{"formula": "zinc-blende ZnS", "xc": "DFT-r2SCAN", "volume [Å³/atom]": 19.6, "measured": "volume 20.51 Å³/atom (diffraction)"}
{"formula": "B2 ScCd", "sg": "Pm-3m", "xc": "DFT-PBE", "density of states within about 0.2 eV of the Fermi level [states/eV per atom]": 1.071, "mean Fermi velocity [10⁵ m/s]": 3.295}
{"formula": "KF", "sg": "Fm-3m", "case": "at 10 GPa", "xc": "DFT-PBEsol", "remark": "doubtful", "mean linear thermal expansion coefficient at 300 K [10⁻⁶/K]": 11.56, "mean Grüneisen parameter at 300 K": 1.132, "measured": "KF (Fm-3m) at ambient pressure: Grüneisen parameter 1.48 (expansion); KF (NaCl structure, Fm-3m) at ambient pressure: linear thermal expansion coefficient 31.7 10⁻⁶/K (300 K, dilatometer)"}
{"formula": "titanium(IV) oxide(B)", "sg": "C2/m, #12", "case": "+1.2% [001] uniaxial strain", "xc": "GFN1-xTB (tight binding)", "volume [Å³/atom]": 10.6, "measured": "unstrained TiO2 (P42/mnm): volume 10.39 Å³/atom (300 K, diffraction)"}
{"formula": "CsSiPTe", "sg": "C2, #5", "xc": "r²SCAN+rVV10", "volume [Å³/atom]": 34.4}
{"formula": "LiMnSb", "sg": "F-43m", "xc": "DFT-r2SCAN", "density [g/cm³]": 4.53, "cohesive energy [eV/atom]": 2.91}
{"formula": "defect chalcopyrite HgAl2Se4", "xc": "GW (G0W0@r²SCAN)", "calculated band gap [eV]": 2.92}
{"formula": "LuPdZn2", "sg": "F-43m, #216", "xc": "DFT-r2SCAN", "volume [Å³/atom]": 17.0}
{"formula": "wurtzite cadmium(II) sulfide", "sg": "P6_3mc, #186", "case": "pressure: 4.5 GPa", "xc": "DFT (LDA)", "electron effective mass [m_e]": 0.12, "measured": "CdS (hexagonal, P63mc) at ambient pressure: electron mass 0.21 m_e"}
{"formula": "K2PdI6", "sg": "Fm-3m", "xc": "DFT-HSE06", "calculated band gap [eV]": 0.29}
{"formula": "A15 V3Ir", "xc": "DFT-PBEsol", "volume [Å³/atom]": 13.2, "measured": "volume 13.70 Å³/atom (diffraction)"}
{"formula": "Li3PO2F4", "sg": "Ama2", "case": "compare: mixture", "xc": "PBEsol against the same mixture", "energy in PBEsol above the mixture of its competing phases [meV per atom]": 53}
{"formula": "tungsten(IV) sulfide", "sg": "P31m, #157", "xc": "r²SCAN+rVV10", "remark": "without LO-TO splitting", "highest zone-center phonon [cm-1]": 458, "measured": "WS2 (P63/mmc): highest zone-centre phonon 438.3 cm⁻¹ (powder, 300 K, infrared reflectance)"}
{"formula": "CeBeB", "sg": "P-62m, #189", "xc": "r²SCAN, from the Fermi surface", "mean plasma frequency [eV]": 2.05}
{"formula": "platinum disulphide", "sg": "P-3m1, #164", "case": "two-dimensional (2D) nanosheet, 4-layer stack", "xc": "optB88-vdW", "cleavage energy [J/m2]": 0.53}
{"formula": "Sr2NiOsO6", "sg": "I4/m, #87", "xc": "DFT-r2SCAN", "volume [Å³/atom]": 12.1}
{"formula": "NaLiSbBr4", "sg": "I-4m2", "xc": "r²SCAN+rVV10", "density [g/cm³]": 4.02, "energy above competing phases [meV/atom]": 143, "cohesive energy [eV/atom]": 2.76, "states at Fermi level [per eV per atom]": 0.14}
{"formula": "Be2PdS3", "sg": "P-4m2, #115", "xc": "DFT-HSE06", "calculated least direct gap [eV]": 2.05}
{"formula": "Li3AuO3", "sg": "P42/mnm", "xc": "HSEsol", "calculated least direct gap [eV]": 3.99, "calculated band gap with spin-orbit coupling [eV]": 3.82, "density [g/cm³]": 6.13, "energy above competing phases [meV/atom]": -21, "measured": "density 5.93 g/cm³ (powder, from unit cell)"}
{"formula": "dibarium nitride", "sg": "R-3m, #166", "xc": "DFT-PBEsol", "density of states within about 0.2 eV of the Fermi level [states/eV per atom]": 0.668, "mean Fermi velocity [10⁵ m/s]": 2.781, "Drude plasma energy (mean over directions) [eV]": 2.241, "Drude plasma energy (in the basal plane) [eV]": 2.634, "Drude plasma energy (along c) [eV]": 1.093, "resistivity times mean free path, ρλ (mean over directions) [10⁻¹⁶ Ω m²]": 28.85}
{"formula": "La2Yb3Br12", "sg": "P-3, #147", "xc": "DFT-PBE", "density [g/cm³]": 5.69, "energy above competing phases [meV/atom]": 61, "cohesive energy [eV/atom]": 3.68}
{"formula": "B2 thallous bromide", "xc": "r²SCAN+rVV10", "lowest optical vibration [cm⁻¹]": 45, "highest vibration at Γ, with the longitudinal shift [cm⁻¹]": 114}
{"formula": "perovskite potassium tantalum oxide", "case": "(001) plane strained biaxially by -3.6%", "xc": "DFT-PBE", "volume [Å³/atom]": 12.3, "measured": "unstrained KTaO3 (Pm-3m): volume 12.69 Å³/atom (298 K, diffraction)"}
{"formula": "Mo3Pt", "sg": "Pm-3m, #221", "xc": "DFT-PBEsol", "lowest optical phonon at the zone centre (negative if imaginary) [cm⁻¹]": 146.3}